Q: What does r2SCAN shifted to the HSE06 gap give for Ca5MnP4 in Cm?
A: The theoretical onset–gap separation (E<sub>onset</sub> − E<sub>gap</sub>) is 0.01 eV, the photon energy at which the direct absorption coefficient reaches 10 μm⁻¹ is 2.43 eV, the linear absorption coefficient (direct transitions, 589 nm) is 3.2 per μm and the ideal solar cell efficiency for a 0.5 μm thick absorber with direct absorption only is 22.1 %.

Q: What does PBEsol give for rhombohedral KGeP in R3m?
A: The volume per atom is 24.7 Å3/atom.

Q: What does r2SCAN give for SrCu9Al4 in I4/mcm?
A: The real permittivity ε′ at 633 nm is -10 and the dielectric loss factor ε″ at 633 nm wavelength is 11.

Task: estimate the r2SCAN result for monoclinic Nb<sub>3</sub>VS<sub>10</sub> in Pm.
Answer: m<sub>h</sub>* (harmonic average over directions) 0.385 m_0

Task: estimate the r2SCAN result for cubic Ba<sub>2</sub>SrRhO<sub>6</sub> in Fm-3m.
Answer: ΔE to next VB (same spin) 0.10 eV

Q: What does HSE06 give for orthorhombic SrLa<sub>2</sub>Pd<sub>4</sub>Ge<sub>4</sub> in Immm?
A: The theoretical bandgap is 0.00 eV.

Task: estimate the r2SCAN result for orthorhombic Y<sub>5</sub>Ir<sub>2</sub>Ag<sub>2</sub> in Cmce.
Answer: worst-axis ρ<sub>0λ</sub> 28.4 ×10⁻¹⁶ Ω m²

Q: What does r2SCAN give for orthorhombic Y<sub>2</sub>Ru<sub>2</sub>Sn in Immm?
A: The absorption cross section per unit volume of a small sphere in water from 400 to 700 nm is 15 μm²/μm³ and the absorption cross section per unit volume of a small sphere in water from 700 to 1350 nm is 4.9 μm²/μm³.

Task: estimate the r2SCAN+rVV10 result for BaTiO<sub>3</sub>(100) (P4mm) covered by AgInTe<sub>2</sub>(001) (I-42d).
Answer: ideal work of separation (W<sub>sep</sub>) 0.359 J m⁻², minimum distance across the interface d<sub>min</sub> 2.13 Å and potential step due to the interface dipole 2.74 eV

Task: estimate the r2SCAN result for the (001) tetragonal Mg<sub>2</sub>SnSiP<sub>4</sub> surface in I-4 (terminated by a half-occupied layer of P, with MgSi beneath, from the bulk band edges).
Answer: surface electron affinity 4.00 eV

Q: What does HSE06 give for orthorhombic TlErF<sub>4</sub> in Cmcm (remark: 4f levels left out)?
A: The theoretical minimum direct band gap is 5.72 eV, the theoretical SOC-corrected band gap is 5.29 eV and the theoretical smallest same-k valence-to-conduction gap with SOC is 5.60 eV.

Q: What does r2SCAN give for tetragonal ordered In<sub>2.5</sub>Ga<sub>0.5</sub>S<sub>4</sub> in I-4 (calculated at 300 K) (remark: metallic, and in good metals electrons carry most of the heat; the lattice part leaves out scattering by electrons, so may be too high)?
A: The single-grain lattice thermal conductivity κ<sub>l</sub> (a axis, 100 nm grain) is 0.61 W/m·K, the lattice thermal conductivity along the b axis within a single 100 nm grain is 0.61 W/m·K and the κ<sub>L</sub> along c in a single 100 nm grain is 0.46 W/m·K.

Task: estimate the PBE+D3 result for tetragonal lead titanate in P4mm.
Answer: formation energy from the elements -2.35 eV atom⁻¹
As measured, it has a formation enthalpy of -1191 kJ/mol, or -2.468 eV/atom (single crystal, 298 K, Knudsen effusion mass spectrometry with DSC heat capacities).

Q: What does HSE06 give for Fe2Co5Si in Pbam?
A: The magnetic moment is 1.78 μ_B/atom.

Q: What does OFR2 give for monoclinic Bi<sub>4</sub>As<sub>3</sub>Se in Pm?
A: The volume per atom is 27.3 Å3/atom.

Task: estimate the r2SCAN result for ThFeAsN in P4/nmm (at 300 K).
Answer: median mean free path of heat carriers 50 nm, median heat-carrier speed 2.1 km s⁻¹ and κ-weighted median phonon relaxation time 26 ps